DFT results

Crystal	Symmetry	Case	Functional	Remark	Result	expt.
Al$_{8}$BaCa$_{3}$	P3m1	-	DFT-r2SCAN	-	5d-projected local density of states at the Fermi level per eV per barium atom 0.51; 3d-projected local density of states at the Fermi level per eV per calcium atom 0.41; 3p-projected local density of states at the Fermi level per eV per aluminum atom 0.36	-
Al$_{14}$Ru	P4$_{2}$/mnm	-	DFT-r2SCAN	-	unscreened Drude ħω_p 4.51 eV; energy of the lowest-lying plasmon 16.82 eV; plasmonic FOM (−Re ε/Im ε) at 633 nm 0.97; solar-weighted absorptance of an optically thick sample 19 %; daylight transmittance of a 10 nm film 9 %; width of the hyperbolic frequency range 0.00 eV	-
HfMgN$_{2}$	I4$_{1}$/amd	-	DFT-r2SCAN	-	incompressibility 206 GPa	-
Pd$_{3}$Rb$_{2}$Se$_{4}$	Fddd	Rb-on-Pd antisite (Rb$_\text{Pd}$), at (0.12, 0.12, 0.12) on Wyckoff site 8a, growth optimized to form this defect	r2SCAN+rVV10 with HSE06 band edges	-	formation energy ΔE$_{f}$ with the Fermi level at the center of the bandgap 2.50 eV	-
stannite-type Cu$_{2}$S$_{4}$SnZn	-	interstitial H atom (H$_\text{i}$)	the study of a defect in DD-RSH-CAM (with r2SCAN's lattice and size correction)	-	DD-RSH-CAM donor ionization energy 0.42 eV; DD-RSH-CAM acceptor transition level of the defect relative to the valence band maximum 1.40 eV; deepest defect level from the nearest band edge (DD-RSH-CAM) 0.42 eV; DD-RSH-CAM formation energy of H_i⁺ at the VBM referenced to H$_{2}$ gas 0.74 eV	-
Li2CdSiO4	Pnma	-	DFT-r2SCAN	-	V/N 11 Å3/atom	volume 11.11 Å³/atom (diffraction)
Ge$_{2}$MgY$_{2}$	P4/mbm	-	HSE06 with spin–orbit coupling	-	intrinsic conductivity normalised by the relaxation time τ at 300 K 160 ×10¹⁸ per Ω m s; intrinsic conductivity normalised by the relaxation time τ at 600 K 160 ×10¹⁸ per Ω m s; intrinsic conductivity normalised by the relaxation time τ at 900 K 160 ×10¹⁸ per Ω m s	-
Ag$_{2}$LaLiP$_{2}$	P-3m1	-	DFT-r2SCAN	-	hole eff. mass (directional harmonic avg.) 0.229 m₀	-
ClMgO	C2/m	-	r2SCAN+D3(BJ)	doubtful	hole eff. mass (directional harmonic avg.) 1.616 m₀	-
ZrFeNi	Imma	-	DFT-r2SCAN	-	4d orbital population per Zr atom (occupied states) 3.2; E$_{F}$-referenced center of mass of the occupied Zr 4d partial DOS -2.38 eV; 3d orbital population per Fe atom (occupied states) 6.7; E$_{F}$-referenced center of mass of the occupied Fe 3d partial DOS -2.76 eV; 3d orbital population per Ni atom (occupied states) 8.8; E$_{F}$-referenced center of mass of the occupied Ni 3d partial DOS -2.45 eV	-
1L-WSSe (S side down) on a Sb(0001) electrode	-	-	r2SCAN+rVV10	-	rigid work of separation 0.253 J/m2; out-of-plane spacing between the 2D layer and the electrode 3.45 Å; work function Φ of the contact 4.18 eV; ΔE$_{vac}$ on adding the sheet -0.626 eV	-
Ba$_{3}$S$_{7}$Ti$_{2}$	I4/mmm	(101) slab, a half-occupied layer of S termination above TiS, S and Ba	DFT-r2SCAN	-	tensile surface stress τ averaged over in-plane directions 0.3 N/m	-
Bi$_{2}$CaOS$_{3}$	Cm	-	DFT-HSE06	without LO-TO splitting	ω$_{max}$(Γ) 403 cm⁻¹	-
Ga$_{2}$S$_{4}$Zn	P-42m	-	DFT-r2SCAN	-	effective mass of electrons 0.23 m₀	-
LaNiGe2	Cmmm	-	DFT-r2SCAN	-	modulus of the nickel nuclear quadrupole coupling e²Qq/h 5.70 MHz; frequency of the uppermost Ni NQR line 2.87 MHz	-
CrIn$_{2}$O$_{6}$Sc	R3	-	r2SCAN+U	-	ΔE to next VB (same spin) 0.10 eV	-